Cs₂SrCdCl₆ (Fm-3m)
functional: HSE06+BSE
E_b (lowest direct exciton): 0.931 eV
BSE refractive index at 589 nm: 1.808

6H-perovskite Ba₃MgSb₂O₉, Mg-site Ni, in the growth regime where the defect forms most readily
functional: r2SCAN with HSE06 band edges
defect formation energy with E_F halfway between the VBM and CBM: 0.08 eV

La₂MgSnO₆ (R-3)
functional: an estimate of Ce³⁺'s light (PBEsol ΔSCF and a learned potential's force constants, scaled to measurement)
predicted energy of the 5d–4f luminescence of Ce³⁺: 3.98 eV

Al₂O₃(01−12) (corundum type)–Ir(111) interface
functional: r2SCAN+rVV10
interlayer distance at the interface: 2.13 angstrom